According to r2SCAN+rVV10, a cubic ErAuSn (100)/orthorhombic Rb2S5 (001) stack has a work of separation of 1.95 J m-2, a d_min (film–substrate) of 2.44 Å and an interfacial dipole energy of -0.0730 eV.
According to DFT-r2SCAN, CaLa3Mg (space group C2/m) has a logarithmic derivative of the magnetic moment with respect to volume of 2.74 and a bulk modulus of 22.6 GPa.
According to DFT-r2SCAN, La4RuPt2 (space group Pbam, no. 55) has a DOS(EF) of 0.60 per eV per atom.
At the DFT-HSE06 level, an Al_Zn center in SrZnSn(PO4)2 (space group P-1, no. 2) shows a transition level ε(+/0) measured from the VBM of 3.66 eV, a transition level ε(+/0) measured down from the CBM of 0.86 eV, a transition level ε(0/-) measured from the VBM of 3.88 eV and a transition level ε(0/-) measured down from the CBM of 0.65 eV.
At the DFT-r2SCAN level, Pa2BeB10 (space group Pbam, no. 55) shows an ε2^inter(3 eV) of 21 and an ε2^inter(5 eV) of 10.
At the r2SCAN+rVV10 level, KBiS2 (space group R-3m) (at 300 K) shows a lattice component of thermal conductivity (κl) of 2.1 W m⁻¹ K⁻¹, a κL (isotopically pure) of 2.1 W m⁻¹ K⁻¹, a lattice thermal conductivity including grain-boundary scattering (100 nm grains) of 1.7 W m⁻¹ K⁻¹, a lattice thermal diffusivity of 1.4 mm²/s, a CV per unit volume of 1.47 MJ/(m³ K) and a heat-capacity-weighted mean anharmonic linewidth relative to frequency (%) of 5.8.
According to DFT-HSE06, the V_Mg-V_Mg complex in MgO has an Eb ((V_Mg-V_Mg)²⁻ formed from V_Mg⁻ + V_Mg⁻, > 0 is attractive) of 0.57 eV and an Eb ((V_Mg-V_Mg)³⁻ formed from V_Mg²⁻ + V_Mg⁻, > 0 is attractive) of -0.40 eV.
At the DFT-r2SCAN level, HfNi4As2 (space group P4_2/mnm, no. 136) shows a total magnetic moment per atom of 0.00 μB per atom.
According to HSE06 + spin-orbit coupling, Ba2ZnN2 (space group I4/mmm) has a σ/τ at zero doping and T = 600 K of 6.1e-05 ×10¹⁸ per Ω m s and a σ/τ at zero doping and T = 900 K of 0.0067 ×10¹⁸ per Ω m s.
At the DFT-r2SCAN level, Ca2Pd3Ag (space group P6_3/mmc, no. 194) shows an average interband dielectric loss factor ε″ over the 800–2500 nm band of 35.
At the DFT-r2SCAN level, TiVGaC (space group P-6m2) shows an unscreened Drude plasma energy of 2.95 eV, a minimum unscreened plasma energy over polarizations of 2.23 eV, a lowest plasmon energy ħω_pl of 17.43 eV, a fraction of incident sunlight absorbed by an opaque specimen of 47 %, a visible transmittance T_vis at a film thickness of 10 nm of 23 % and a hyperbolic bandwidth of 0.00 eV.
At the DFT-HSE06 level, Ti2AgB2 (space group Cmmm, no. 65) shows an atomic volume of 11.8 Å3/atom.
At the r2SCAN with HSE06 band edges level, a Li_Sr center in SrMg2S3 (space group P-3m1, no. 164) (in the growth that favours it most) shows an energy of formation for net charge +1 with the electron chemical potential at the VBM of -0.17 eV and an energy of formation for net charge -1 with the electron chemical potential at the VBM of 1.04 eV.
According to DFT-HSE06, Sb substituting for Si in ZrSiO4 (space group I41/amd) (1 in 6) (remark: doubtful: the cell isn't fully relaxed) has a computed width of the largest electronic gap close to EF of 3.166 eV, a computed E_LUMO − E_HOMO of 0.826 eV, a net μ_spin per cell of 1 Bohr magnetons and a maximum local spin moment of 0.138 Bohr magnetons. Experiment gives undoped ZrSiO4 (body-centred tetragonal, I41/amd) a band gap of 6.5 eV (approximate).
At the DFT-r2SCAN level, V5C4N (space group R-3m, no. 166) shows a heat of formation of -0.70 eV atom⁻¹.
According to DFT-r2SCAN, Pd2Ag2Al (space group I4/mmm, no. 139) has a bulk modulus of 135 GPa.
According to DFT-r2SCAN, MgZnS2 (space group Pmc21) (-1.2% uniaxial strain along [010]) has an electron effective mass of 0.24 m_e.
At the r2SCAN with HSE06 band edges level, a V_La center in La2MgTiO6 (space group P2_1/c, no. 14) (remark: further charges may be stable) shows a number of unpaired spins in charge state +2 of 1, a number of unpaired spins in charge state +1 of 0.00, a number of unpaired spins in charge state -2 of 1 and a number of unpaired spins in charge state -3 of 0.00.
At the r2SCAN+rVV10 level, Ba2CaBi2 (space group Cmc2_1, no. 36) shows a shortest Ca–Bi distance of 3.11 Å and a shortest Ba–Bi distance of 3.51 Å.
At the r2SCAN+rVV10 level, CsDyS2 (space group P6_3/mmc, no. 194) (at 600 K) shows a κL along a of 2.2 W m⁻¹ K⁻¹, a κL along b of 2.2 W m⁻¹ K⁻¹ and a lattice thermal conductivity along the c axis of 1.3 W m⁻¹ K⁻¹.
At the DFT-r2SCAN level, Mg4Cu3In (space group P4/mmm) shows an atomic volume of 16.9 Å3/atom.
At the DFT-r2SCAN level, K3ZnF6 (space group P2_1/c, no. 14) shows a plasma energy of 0.53 eV, a root mean square (RMS) electron velocity on the Fermi surface of 0.51 ×10⁵ m/s, a resistivity–mean free path product (ρλ) of 93.4 ×10⁻¹⁶ Ω m², a lowest free-carrier plasma energy of 0.46 eV, a largest principal plasma frequency of 0.58 eV and a product of bulk resistivity and mean free path (ρ0λ) along the optimal axis of 82.6 ×10⁻¹⁶ Ω m².
At the r2SCAN with HSE06 band edges level, a C_i center in B2CS (space group I-42d, no. 122) (remark: further charges may be stable) shows a transition level ε(2+/+) measured from the VBM of 0.01 eV, a transition level ε(2+/+) measured down from the CBM of 2.21 eV, a transition level ε(+/0) measured from the VBM of 0.91 eV and a transition level ε(+/0) measured down from the CBM of 1.32 eV.
According to LDA (VWN), B2 TiAu (space group Pm-3m) has a D(E) averaged from about 0.2 eV below to about 0.2 eV above EF of 1.784 states/eV per atom, a mean carrier speed at the Fermi energy of 2.537 10⁵ m/s, a spin polarisation near the Fermi level of 8.51 % and a maximum local spin moment of 0.187 Bohr magnetons. In the lab, TiAu (orthorhombic Pmma) shows an ordered moment of 0.15 μB (for Ti, neutron diffraction).